| formula | symmetry | case | theory | result | expt. |
|---|---|---|---|---|---|
| Au3Sb | Pm-3m | - | r2SCAN | magnetization M 0.00 μB per atom | - |
| Ge2Sb2Se5 | P-3m1, #164 | - | rev-vdW-DF2 | atomic volume 25.1 Å3/atom | - |
| Nowotny–Juza lithium zinc phosphide | - | at 6 GPa | LDA | atomic volume 13.7 Å3/atom | LiZnP (F-43m) at ambient pressure: volume = 16.08 Å³/atom (diffraction) |
| calcite calcium carbonate | - | - | PBEsol | a 5.007 Å; c lattice constant 16.86 Å; crystallographic density Dx 2.725 g/cc; mean nearest-neighbour (NN) spacing 1.506 Å | a = 4.99, c = 17.1 Å (calcite), density = 2.711 g/cm³ (calcite, 298 K) |
| CoInO3 | R32, #155 | at 4 GPa | PBEsol | a 5.175 Å; c lattice constant 13.27 Å; crystallographic density Dx 7.178 g/cc; mean nearest-neighbour (NN) spacing 1.950 Å; average distance from the Co site to its 6 nearest neighbors 1.924 Å | - |
| SrMg2Br6 | P-31m, #162 | - | HSE06+D3 | magnetization M 0.00 μB per atom | - |
| Ti2VCN2 | P3m1, #156 | - | r2SCAN | average DOS within approximately ±0.2 eV of the Fermi level 0.443 states/eV per atom; polarization-averaged intraband plasma energy 5.083 eV; unscreened plasma energy in the basal plane 5.208 eV; c-axis unscreened plasma energy 4.824 eV; mean ρ0 × λ over crystal directions 9.410 10⁻¹⁶ Ω m²; basal-plane ρλ 8.826 10⁻¹⁶ Ω m² | - |
| Ta2WB2 | P4/mbm, #127 | - | PET-OMAD | temperature derivative of pressure at constant volume and 300 K from a machine-learned interatomic potential 4.67 MPa/K | - |
| Zr2NbSb | I-42m, #121 | - | r2SCAN | atomic volume 21.5 Å3/atom | - |
| RhBe2 | I4/mmm, #139 | - | PBEsol with the coupling to phonons | γ 1.88 mJ/(mol K²) | - |
| WC-type niobium nitride | - | - | r2SCAN | average DOS within approximately ±0.2 eV of the Fermi level 0.084 states/eV per atom | - |
| Rb2YCuSb2 | P-4m2, #115 | - | r2SCAN | atomic volume 34.1 Å3/atom | - |
| NbSe2Br2 | C2/m, #12 | - | r2SCAN+D4 | DOS effective mass of electrons mde 4.82 m₀; minimum CB to CB+1 separation ΔE_min around the CBM 0.57 eV; m*e along the lightest axis 0.44 m₀; m*e along the heaviest axis 5.71 m₀; vertical energy gap from the conduction band edge to the next band up 0.75 eV; density of states effective mass of holes mdh 3.58 m₀ | - |
| Ti4CN3 | C2/m, #12 | +1.6% uniaxial strain along [100] | LDA | average DOS within approximately ±0.2 eV of the Fermi level 0.359 states/eV per atom; strain energy per atom 3.583 meV per atom; axial stress under uniaxial loading (tensile positive) 7.628 GPa | - |
| Mn2FeOF5 | Pmn2_1, #31 | - | r2SCAN+U | maximal altermagnetic spin-splitting energy 0.02 eV; mean altermagnetic spin-splitting energy ⟨ΔE⟩ 0.002 eV; energy of the lowest non-altermagnetic order relative to the lowest altermagnetic order 3.5 meV per magnetic atom | - |
| Mo2CSi | P-6m2, #187 | - | PBE | heat of formation -0.12 eV/atom | - |